DFT results

* Hg₃AsS₄Br (P6₃mc, #186), using the r²SCAN-relaxed structure: HLE17 calculated energy band gap 2.0 eV; vs experiment: optical gap = 2.43 eV (taken as an indirect gap, at room temperature, from a Tauc plot of absorption, on a single crystal)
* Ge₆SiC (R3m, #160): HISS calculated energy band gap 0.0 eV
* TaRh (P4/mmm, #123): HSE06 calculated energy band gap 0.0 eV; vs experiment: TaRh (phase not stated): band gap = 0 eV (a metal, no gap)
* Sc₂IrPd (P4/mmm, #123): r2SCAN calculated energy band gap 0.0 eV
* ordered Sb₂S₀.₅Se₁.₅Te (R3m, #160), -3% isotropic strain within the (0001) plane: rev-vdW-DF2 calculated energy band gap 0.2 eV
* GaB2P3 (P3m1): r²SCANh calculated energy band gap 0.8 eV
* YRh₂Sn (I4/mmm, #139), +3% shear deformation between [110] and [001]: LDA calculated energy band gap 0.0 eV
* Pd₃Pb₃Bi₄ (R-3, #148): r²SCAN+rVV10 calculated energy band gap 0.0 eV
* RbY2CuS4 (Cmcm): an optimally tuned hybrid with spin-orbit coupling calculated energy band gap 2.6 eV
* La₂PdCu (Fm-3m, #225): HSE06 calculated energy band gap 0.0 eV
* ordered Cd₀.₆Zn₀.₄Se₀.₆Te₀.₄ (R3m, #160), under 2 GPa pressure: r2SCAN calculated energy band gap 0.0 eV
* Mg4TiN4 (P-1): HSE06 calculated energy band gap 2.8 eV